Calculated properties

TlAc2PuO8 in P2/m
functional: r²SCAN
E above hull: 47 meV atom⁻¹
atomisation energy per atom: 5.53 eV/atom
D_calc: 8.85 g/cm^3
formation energy per atom including spin-orbit coupling: -2.650 eV/atom

Li4Mn3SnO8 in C2/m
functional: r2SCAN+U
valence-band separation Ev1 − Ev2 within the VBM spin channel: 0.17 eV

Cd2Sn2As3Sb in C2
functional: MS2
computed energy band gap: 0.00 eV

La3Al2 in Immm
functional: r²SCAN
modulus of rigidity: 26.7 GPa
Young's modulus E: 67.4 GPa
ν: 0.26
D_calc: 5.34 g/cm^3
hydrostatic bulk modulus: 44.6 GPa
AU: 0.61

Na2SrBe2F8 in R-3m
functional: r2SCAN + spin-orbit coupling
valence-band spin splitting: 0.00 meV
k-linear spin-splitting coefficient of the valence band: 0.00 eV Å
energy separation of the spin-split conduction bands: 0.00 meV
spin-splitting parameter α of the conduction band: 0.00 eV Å

Cs2LiScCl6 in Fm-3m
functional: GGA-PBEsol
atomic volume: 26.1 A^3/atom
experimental value: Cs2LiScCl6 (R-3m): volume 27.66 Å³/atom (diffraction)

HfSiO4 in I41/amd, Ti on Hf's site next to a vacancy of Si
functional: HSE
remark: Ti_Hf–v_Si(0) can rearrange into a lower defect; the host may rearrange around Ti_Hf–v_Si(0); Ti_Hf–v_Si can rearrange into a lower defect
metastable (0/-1) level relative to the valence band maximum: 1.93 eV
metastable (0/-1) level's depth below the conduction band minimum: 5.31 eV

amorphous Ga38Sn33In29 oxide
functional: r2SCAN+rVV10
remark: a learned potential made the glass; this method failed its lab check; its conductivities tend to be low
Allen–Feldman thermal conductivity κAF at room temperature: 0.796 W/mK
thermal diffusivity α at room temperature: 0.319 mm²/s

Gd2HfO5 in Cmcm
functional: r²SCAN
CBM effective mass: 0.61 m_0

YbPd(110)/InAs(110) junction
functional: r2SCAN+rVV10
remark: this method failed a lab check: work of separation
ideal work of separation: 1.68 J/m2

In2VF4 in I4/mmm
functional: r2SCAN+U
TN: 30 K
mean-field ordering temperature: 73 K
paramagnetic Curie temperature θp: -74 K
magnon bandwidth W: 13 meV
highest magnon speed: 5.6 km/s

Rb2Np2S5 in Cmce
functional: r2SCAN+rVV10
density of electronic states at εF: 0.035 per eV per atom

AuGeSiP3 in Cm
functional: r²SCAN
principal component of the electric field gradient at the germanium site: -4.19 ×10²¹ V/m²
asymmetry parameter η of the Ge EFG tensor: 0.13
unsigned quadrupole coupling constant (QCC) of Ge: 19.9 MHz
highest Ge NQR frequency: 3.31 MHz
principal component of the electric field gradient at the silicon site: -1.95 ×10²¹ V/m²

Rb2SbOF5 in I4mm
functional: r²SCAN
E above hull: 27 meV atom⁻¹
atomisation energy per atom: 3.88 eV/atom
D_calc: 3.94 g/cm^3
formation energy per atom including spin-orbit coupling: -2.620 eV/atom

Sr2CaIr in Pnma
functional: r²SCAN
strontium 4d density of states at the Fermi energy per eV per strontium atom: 0.42
calcium 3d density of states at the Fermi energy per eV per calcium atom: 0.28
iridium 5d density of states at the Fermi energy per eV per iridium atom: 0.22

BaSrPdAu in Amm2
functional: r²SCAN
bandwidth of hyperbolic dispersion: 0.00 eV
absorptive part ε2 of the interband dielectric function averaged from 800 to 2500 nm: 17

La5GeBi4 in I4/m
functional: r2SCAN+rVV10
real permittivity ε′ at 633 nm: 6.0
ε2 at 633 nm: 8.8

Co5B2P in I4/mcm
functional: r²SCAN
modulus of rigidity: 90 GPa

RhInGa2 in Cmcm
functional: r²SCAN
computed energy band gap: 0.00 eV

ordered inverse spinel Mg2TiO4
functional: r²SCAN
E above hull: 5 meV atom⁻¹
atomisation energy per atom: 5.94 eV/atom
D_calc: 3.55 g/cm^3
experimental value: density 3.52 g/cm³ (tetragonal)

Fe6OF11 in P1
functional: r2SCAN+U
E above hull: 23 meV atom⁻¹
D_calc: 4.30 g/cm^3

BaPtIn2Sn in I4mm, 119Sn Mössbauer spectrum
functional: r²SCAN
Sn isomer shift δ (vs. CaSnO3 or SnO2): 2.12 mm/s
quadrupole splitting (QS) at the Sn site: 0.25 mm/s
principal component of the electric field gradient at the tin site: -3.05 ×10²¹ V/m²
asymmetry parameter η of the Sn EFG tensor: 0.00

ordered W0.5Mo0.5SiC2 in P3m1, uniaxial strain ε = +1% along [0001]
functional: GGA-PBEsol
lowest ω_opt(Γ) (< 0 if imaginary): 70.81 cm-1

LaScPt2Zn in I-4m2, (001) plane strained biaxially by -1.5%
functional: r²SCAN
strain component in the direction normal to (001): 1.650 %

Zr–Hf–Al–O glass (18.6 at.% Zr, 9.3 at.% Hf, 6.5 at.% Al and 65.6 at.% O)
functional: r2SCAN+rVV10
remark: a learned potential made the glass
mean Z*_Al: 3.07 e
mean Z*_Hf: 4.93 e
mean Z*_O: -2.44 e
mean Z*_Zr: 5.08 e

C2H8FN4O4P in Cc, pressure: 3 GPa
functional: HSE06+D3(BJ)
computed energy band gap: 6.55 eV

GdBiO4 in P2_1/c, (10-1) surface plane, terminated by half a plane of O, with 2 O, half a plane of O and Bi beneath, from the bulk band edges
functional: HSE
surface ionization potential (IP): 7.87 eV

ordered LiTe0.5S1.5 in P2_1/c, (001) surface plane, 11.5 Å thick
functional: HSE
surface ionization potential (IP): 5.98 eV

Eu(SeO3)Cl in Pnma
functional: r2SCAN and HSE06
frequency of the strongest IR mode: 698 cm-1
integrated intensity of the strongest infrared absorption band: 1193 km/mol
total intensity of the IR-active modes: 4206 km/mol
highest longitudinal-optic (LO) polar mode frequency: 891 cm-1

BaSnF4 in R-3m
functional: r²SCAN
VB1–VB2 splitting: 2.46 eV

I-42d CuInSe2(110) on I-42d CuGaSe2(110)
functional: r2SCAN+rVV10 with dielectric-dependent hybrid r2SCAN band edges
valence band offset of the film with respect to the substrate: -0.01 eV

HfPd7Ge2 in I4/mmm
functional: r²SCAN
worst-axis ρ0λ: 31.0 ×10⁻¹⁶ Ω m²